Calculated properties

Task: estimate the optB88-vdW result for Pt2Se3Te [P2/m].
Answer: calculated bandgap 0.00 eV

Q: What does r2SCAN+rVV10 give for MnFe7 [Fm-3m]?
A: The calculated bandgap is 0.00 eV.

Q: What does r2SCAN meta-GGA give for Ni₃Pt₄Sn [I4/mmm]?
A: The volume is 14.2 Å³ per atom.

Q: What does r2SCAN+rVV10 shifted to the HSE06 gap give for SnSb₄Se₇ [P2₁/m]?
A: The refractive index extrapolated to infinite wavelength is 3.95, the optical permittivity ε_opt is 15.6, the index of refraction n for 589 nm light is 5.22, the Δn (long-wavelength limit) is 0.708, the birefringence (λ = 589 nm) is 2.023 and the photon energy at which the direct absorption coefficient reaches 1 μm⁻¹ is 1.14 eV.

Q: What does r2SCAN+rVV10 give for Cd2TeSe [P3m1]?
A: The ⟨q_Bader⟩(Cd) is 0.71 e, the ⟨q_Bader⟩(Te) is -0.61 e and the ⟨q_Bader⟩(Se) is -0.82 e.

Task: estimate the r2SCAN+rVV10 with HSE06 band edges result for the F_{Se} defect in W₂MoSe₂S₄ [P-6m2] (remark: further charges may be stable).
Answer: PL FWHM (300 K, hole capture, initial charge 0) 0.32 eV

Task: estimate the r2SCAN meta-GGA result for a Mn₂Co₄Si(10-14) slab [R-3m].
Answer: γ_surf 2.10 J/m2

Q: What does r2SCAN meta-GGA give for La3Cu2Zn3 [Cmcm]?
A: The La 5d PDOS per atom integrated over occupied states is 2.7, the DOS-weighted average of E − EF over occupied La 5d states is -1.84 eV, the La 4f PDOS per atom integrated over occupied states is 0.2, the DOS-weighted average of E − EF over occupied La 4f states is -1.33 eV, the Cu 3d PDOS per atom integrated over occupied states is 9.7 and the DOS-weighted average of E − EF over occupied Cu 3d states is -3.17 eV.

Q: What does r2SCAN meta-GGA give for SrRuIrB2 [I-4m2] (remark: metallic, and in good metals electrons carry most of the heat)?
A: The Pugh's ductility index (B/G) is 1.75, the vl is 4.73 km s⁻¹, the shear wave velocity is 2.69 km s⁻¹, the mean acoustic wave velocity is 3.00 km s⁻¹, the Debye characteristic temperature is 349 K and the minimum lattice thermal conductivity κ_min is 0.86 W/m·K.

Q: What does r2SCAN meta-GGA give for Ti₃Co₂Cu [P4/mmm] (+0.75% [001]/[100] shear strain)?
A: The density of electronic states g(E) within roughly 0.2 eV on either side of the Fermi level is 1.161 states/eV per atom, the energy relative to the unstrained structure is 0.129 meV per atom and the shear stress τ is 0.416 GPa.

Task: estimate the SevenNet-0 (machine-learned potential) result for CdZn2In2O6 [R3m] (+3% biaxial strain in the (11-20) plane).
Answer: min. optical phonon freq. at Γ (imag. as negative) 41.89 cm⁻¹

Task: estimate the r2SCAN+rVV10 result for KNaRuOsO6 [R-3].
Answer: net magnetization 0.00 Bohr magnetons per atom

Q: What does r2SCAN+rVV10 with HSE06 band edges give for N on S's site in Sr5SeS4 [C2/m] (site 4i at 0.2 0 0.3, in the growth that favours it most) (remark: further charges may be stable)?
A: The ΔHf (EF = E_VBM + Eg/2) is 1.43 eV.

Task: estimate the LAK result for TaCl4 [C2/m].
Answer: calculated bandgap 1.53 eV

Q: What does HSE06+D3 give for AlN [F-43m]?
A: The volume is 10.2 Å³ per atom.
Measurements on AlN (P63mc) find a volume of 10.43 Å³/atom (diffraction).

Q: What does r2SCAN+rVV10 give for Cs₄NaNp₃Se₈ [R-3m]?
A: The calculated band-gap energy (incl. SOC) is 0.00 eV.